Calculated properties

CuBiO2 (P2_1/m); DFT-r2SCAN; D_calc 7.83 g/cm^3; cohesive energy of the solid 3.93 eV per atom
Pd5Ba2P (I4mm); DFT-r2SCAN; interband ε2 at 3 eV 9.5; interband ε2 at 5 eV 5.9
Al3Mg6Ba2 (P-62m); DFT-r2SCAN; G-modulus 16.4 GPa; E 42.1 GPa; Poisson's ratio (μ) 0.28; D_calc 2.61 g/cm^3; bulk modulus −V(∂P/∂V) 32.4 GPa; universal anisotropy index (5G_V/GR + KV/KR − 6) 0.11
InIrGd (P-62m); DFT-r2SCAN; d(log moment)/d(log volume) 0.03; bulk modulus −V(∂P/∂V) 116 GPa
CdAg2SiSe3S (Cm); DFT-r2SCAN; band gap Eg neglecting spin-orbit coupling (r2SCAN) 0.94 eV
Nb3Sc11O24 (P1), N substitutional on O (N(O)), site 1a at 0.59 0.66 0.62, in the growth that favours it most; r2SCAN with HSE06 band edges; ΔEf(q = +3) with the Fermi energy at the VBM -2.64 eV; ΔEf(q = +2) with the Fermi energy at the VBM -1.34 eV; ΔEf(q = 0) with the Fermi energy at the VBM 2.68 eV; ΔEf(q = -1) with the Fermi energy at the VBM 4.27 eV
amorphous CaO on GaN; r2SCAN with hybrid band edges (remark: a learned potential made the glass); valence-edge offset (barrier for holes from GaN into CaO) 0.582 eV [observed: the interface of GaN with CaO: valence band offset = 1 eV (GaN's edge is the higher, film, XPS)]
WRb2Br6 (Fm-3m); DFT-PBEsol; D_calc 5.007 g/cm^3; average nearest-neighbor distance 2.768 Å; cell parameter a 10.34 Å; mean W-site bond distance (CN = 6) 2.513 Å [observed: a = 10.489 Å (diffraction)]
Mg3PbCs4F12 (R-3m); DFT-r2SCAN; formation energy relative to the convex hull 0.0 meV atom⁻¹; cohesive energy of the solid 4.38 eV per atom; D_calc 4.85 g/cm^3; E_form (SOC) -3.299 eV per atom
PbO on Sb2Te3; r2SCAN+rVV10 with HSE06 band edges; conduction-band edge of PbO above that of Sb2Te3 2.44 eV
Zr2Rh on diamond(110); r2SCAN with HSE06 band edges (remark: this method failed its lab check); n-type Schottky barrier 4.29 eV; p-type Schottky barrier 1.01 eV
Pd6UCa (P4/mmm); DFT-r2SCAN; worst-axis ρ0λ 39.0 ×10⁻¹⁶ Ω m²
C3H6Cl4CuN2O (P21/c); r2SCAN+rVV10; elastic constant C46 2.3 GPa
Fe2MnGa (P4/mmm); DFT-r2SCAN; unscreened plasma energy of the conduction electrons 3.58 eV; lowest bare plasma energy over all polarisations 3.22 eV; ħω of the lowest plasmon 18.09 eV; LSPR quality factor −ε′/ε″ (λ = 633 nm) 0.23; fraction of incident sunlight absorbed by an opaque specimen 38 %; luminous transmittance T_lum for a 10 nm thin film 22 %
RhMnAs2 (P-3m1); DFT-HSE06; theoretical energy gap 0.00 eV
Al5Ag6 (Cm); DFT-r2SCAN; mean Bader charge on silver atoms -0.56 e; mean Bader charge on aluminum atoms 0.68 e
(1 1 0) AlCu2Se2S surface (Cc), top layer Cu, then S and, on the other side, top layer Se, then Cu; DFT-r2SCAN; mean E_surf 0.48 J m-2; tensile surface stress averaged over both faces and all in-plane directions 0.0 N/m
Ga8Pt2Ni3 (Cmmm); DFT-r2SCAN; DOS at EF with SOC 0.37 per eV per atom
YLa2CaSe4 (P2/m); r2SCAN+rVV10; electric field gradient Vzz at Ca 0.17 ×10²¹ V/m²; η of the EFG at Ca 0.22; magnitude of e²qQ/h at the Ca site 0.172 MHz; highest nuclear quadrupole resonance frequency of calcium 0.037 MHz; electric field gradient Vzz at Y 0.42 ×10²¹ V/m²; η of the EFG at Y 0.94
amorphous gallium-germanium-antimony-selenium (13 at.% Ga, 25 at.% Ge, 32 at.% Sb and 30 at.% Se); r2SCAN+rVV10 (remark: a learned potential made the glass); constant-volume specific heat (harmonic approximation, 100 K) 0.200 J/g·K; constant-volume specific heat (harmonic approximation, 150 K) 0.236 J/g·K; constant-volume specific heat (harmonic approximation, 200 K) 0.252 J/g·K; constant-volume specific heat (harmonic approximation, 250 K) 0.261 J/g·K; constant-volume specific heat (harmonic approximation, 300 K) 0.266 J/g·K; constant-volume specific heat (harmonic approximation, 400 K) 0.271 J/g·K
Mn2Al (I4/mmm), -0.5% biaxial strain in the (110) plane; MACE-MPA-0 (machine-learned potential); V/N 11.6 Å^3/atom
GaZn2Y6 (Immm); DFT-r2SCAN; interband ε2 at 3 eV 8.6; interband ε2 at 5 eV 5.2
SnLi2S3 (Imm2); DFT (LDA); V/N 21.0 Å^3/atom [observed: SnLi2S3 (C2/c): volume = 18.06 Å³/atom (296 K, diffraction)]
Zr3O3N2 (Cmcm); DFT-r2SCAN; elastic constant C44 75.2 GPa; elastic constant C55 108 GPa; elastic constant C66 33.0 GPa